Simulation summary

B2 CoHf by BEEF-vdW -> unit-cell parameter a 3.173 Å [observed: a = 3.165 Å (primitive cubic, powder, mechanically alloyed)]
YbFe2O4 [R-3m] by DFT-PBEsol -> unit-cell parameter a 3.454 Å, c 24.14 Å, avg. NN distance at the Yb site (6 neighbors) 2.258 Å [observed: a = 3.455 Å (YbFe2O4 type, single crystal, X-ray diffraction)]
CaTi2O4-type magnesium chromite by optB88-vdW -> unit-cell parameter a 2.819 Å, b-axis lattice constant 9.580 Å, c 9.739 Å [observed: a = 2.851, b = 9.489, c = 9.679 Å (powder, X-ray diffraction, on the paper's own axes)]
MgZn5Se2Te4 [P3m1] by DFT-r2SCAN -> unit-cell parameter a 4.247 Å, c 21.03 Å, ρ 5.153 g/cm^3, average nearest-neighbour interatomic distance 2.572 Å
B19 PtV by DFT-r2SCAN -> unit-cell parameter a 4.383 Å, b-axis lattice constant 2.683 Å, c 4.779 Å, ρ 14.54 g/cm^3, average nearest-neighbour interatomic distance 2.667 Å [observed: a = 4.42 Å (on the paper's own axes)]
Yb2Ni12P7 [P-6] by DFT-PBE -> unit-cell parameter a 9.064 Å, c 3.659 Å [observed: a = 9.051, c = 3.658 Å (diffraction)]
Cr-Ni-Al compound CrNi2Al3 [P4/mmm], biaxial ε_∥ = +2%, (001) plane by DFT-r2SCAN (remark: not the ground state) -> unit-cell parameter a 2.946 Å, c 8.703 Å, ρ 5.505 g/cm^3, average nearest-neighbour interatomic distance 2.520 Å, minimum first-shell coordination distance d_min of Cr 2.615 Å, longest Cr bond length in the first coordination shell 2.973 Å
C3H12GaN [R3m], at 2 gigapascals by HSE06+D3 -> unit-cell parameter a 8.721 Å, c 6.289 Å, ρ 1.586 g/cm^3, average nearest-neighbour interatomic distance 1.221 Å, minimum first-shell coordination distance d_min of H 1.089 Å, longest H bond length in the first coordination shell 1.555 Å [observed: C3H12GaN (R3m) at ambient pressure: a = 9.297, c = 6.665 Å (150 K, diffraction)]
Sr3PbCu2O6 [P1], Cm order by DFT-PBEsol -> unit-cell parameter a 5.258 Å, b-axis lattice constant 5.258 Å, c 6.796 Å, ρ 6.686 g/cm^3, average nearest-neighbour interatomic distance 2.119 Å
PbFCl-type lanthanum oxychloride by DFT-PBEsol -> unit-cell parameter a 4.070 Å, c 6.850 Å [observed: a = 4.119, c = 6.883 Å (298 K)]
MgCaSeS [Amm2] by DFT-HSE06 -> unit-cell parameter a 5.655 Å, b-axis lattice constant 4.173 Å, c 16.24 Å, ρ 3.040 g/cm^3, average nearest-neighbour interatomic distance 2.589 Å, minimum first-shell coordination distance d_min of Ca 2.745 Å
Mo2CrMn3 [R-3m], -0.5% biaxial strain in the (0001) plane by DFT-r2SCAN -> unit-cell parameter a 4.714 Å, c 11.46 Å, ρ 9.229 g/cm^3, average nearest-neighbour interatomic distance 2.476 Å, minimum first-shell coordination distance d_min of Cr 2.346 Å, longest Cr bond length in the first coordination shell 2.346 Å
CrLaCl2F4 [I4/mmm], ferromagnetic (001) planes stacked antiferromagnetically by DFT-r2SCAN -> unit-cell parameter a 5.960 Å, c 10.34 Å, ρ 3.055 g/cm^3, average nearest-neighbour interatomic distance 2.067 Å
HfCu8In3 [Cm] by DFT-r2SCAN -> unit-cell parameter a 8.600 Å, b-axis lattice constant 4.967 Å, c 8.639 Å
BaYSb (barium yttrium antimonide) [I4/mmm] by DFT-r2SCAN -> unit-cell parameter a 4.920 Å, c 18.04 Å, ρ 5.293 g/cm^3, average nearest-neighbour interatomic distance 3.381 Å, mean separation ⟨d⟩ between antimony and its 4 closest neighbors 3.256 Å
Ag2PbBr4 [C2/m] by DFT-PBEsol -> unit-cell parameter a 13.40 Å, b-axis lattice constant 4.482 Å, c 7.469 Å, ρ 5.674 g/cm^3, average nearest-neighbour interatomic distance 2.656 Å, conventional unit cell angle β 104.3 deg
Pd2AlGa [P4/mmm] by DFT-r2SCAN -> unit-cell parameter a 4.290 Å, c 3.112 Å, ρ 8.973 g/cm^3, average nearest-neighbour interatomic distance 2.650 Å
Pd3CoPtNi5 [Pm], +3% biaxial strain in the (001) plane by DFT-PBEsol -> unit-cell parameter a 6.531 Å, b-axis lattice constant 2.708 Å, c 7.307 Å, ρ 11.40 g/cm^3, average nearest-neighbour interatomic distance 2.510 Å, minimum first-shell coordination distance d_min of Ni 2.440 Å
MgLa2Ir3Ge4 (magnesium lanthanum iridium germanide) [P-4m2] by DFT-r2SCAN -> unit-cell parameter a 4.328 Å, c 10.39 Å
Hf-Zr-Ni compound HfZr2Ni3 [P4/mmm] by DFT-r2SCAN -> unit-cell parameter a 3.186 Å, c 9.523 Å, ρ 9.223 g/cm^3, average nearest-neighbour interatomic distance 2.729 Å, mean separation ⟨d⟩ between nickel and its 8 closest neighbors 2.757 Å
GdFe3(BO3)4 [R32] by BEEF-vdW -> unit-cell parameter a 9.669 Å, c 7.731 Å [observed: a = 9.52, c = 7.544 Å (trigonal huntite type, single crystal, 293 K, hexagonal setting, single-crystal X-ray diffraction)]
AgCuIn2S4 (silver copper indium sulfide) [I-42m] by DFT-PBEsol -> unit-cell parameter a 5.644 Å, c 11.16 Å, ρ 4.947 g/cm^3, average nearest-neighbour interatomic distance 2.354 Å
Ag3SO4F [P-43m] by DFT-HSE06 -> unit-cell parameter a 5.046 Å, ρ 5.671 g/cm^3, average nearest-neighbour interatomic distance 1.936 Å, minimum first-shell coordination distance d_min of F 2.523 Å, longest F bond length in the first coordination shell 2.898 Å
LiCu2Si (lithium copper silicide) [Fm-3m], at 20 gigapascals by DFT-PBEsol -> unit-cell parameter a 5.452 Å, ρ 6.644 g/cm^3, average nearest-neighbour interatomic distance 2.361 Å, minimum first-shell coordination distance d_min of Li 2.361 Å, longest Li bond length in the first coordination shell 2.361 Å, ΔV/V -11.89 % [observed: LiCu2Si (Fm-3m) at ambient pressure: a = 5.776 Å (diffraction)]
ordered WS0.25Te1.75 [P1], tantalum substitutional on tungsten (site 1 of 4), substitution level 1/8 by r2SCAN+rVV10 -> unit-cell parameter a 3.516 Å, b-axis lattice constant 6.084 Å, c 14.41 Å, average bond length at the dopant site (6 nearest neighbors) 2.703 Å, volumetric strain based on volume per atom 0.407 %
Al2Cs2P2S [C2/m], biaxial ε_∥ = -1%, (001) plane by DFT-HSE06 -> unit-cell parameter a 12.99 Å, b-axis lattice constant 3.939 Å, c 8.763 Å, ρ 3.545 g/cm^3, average nearest-neighbour interatomic distance 2.623 Å, minimum first-shell coordination distance d_min of Cs 3.375 Å
ZrV3C4 (zirconium vanadium carbide) [R-3m], nitrogen substitutional on carbon (next to 6 V), substitution level 1/16 by DFT-r2SCAN -> unit-cell parameter a 3.040 Å, c 29.59 Å, average bond length at the dopant site (6 nearest neighbors) 2.158 Å, volumetric strain based on volume per atom -0.097 %
yttrium(III) selenide [C2/m] by DFT-r2SCAN -> unit-cell parameter a 7.103 Å, b-axis lattice constant 12.29 Å, c 7.036 Å
RhCo4 [P-6m2], Zn substituting for Co (site 4 of 5), 4.17% Zn by DFT-r2SCAN -> unit-cell parameter a 2.565 Å, c 20.35 Å, average bond length at the dopant site (12 nearest neighbors) 2.542 Å, volumetric strain based on volume per atom 0.725 %
HgCu2SiSeTe3 [Cm], ε_[100] = -3.6%, uniaxial by DFT-r2SCAN -> unit-cell parameter a 8.249 Å, b-axis lattice constant 8.579 Å, c 7.184 Å, ρ 6.471 g/cm^3, average nearest-neighbour interatomic distance 2.481 Å, minimum first-shell coordination distance d_min of Cu 2.416 Å
ZnBeSeTe [P3m1], at 1.5 gigapascals by DFT-r2SCAN -> unit-cell parameter a 3.963 Å, c 6.526 Å, ρ 5.256 g/cm^3, average nearest-neighbour interatomic distance 2.331 Å, minimum first-shell coordination distance d_min of Te 2.437 Å, longest Te bond length in the first coordination shell 2.610 Å
triuranium silicide [I4/mcm] by r2SCAN+D4 -> unit-cell parameter a 5.946 Å, c 8.528 Å [observed: a = 6.017, c = 8.679 Å (body-centered tetragonal, X-ray diffraction)]